Cadmium has no positive first electron affinity: its atomic anion is unbound.

The measured first electron affinity of indium is 0.38 eV.

Tin's first electron affinity is 1.11 eV.

Antimony has a first electron affinity of 1.05 eV.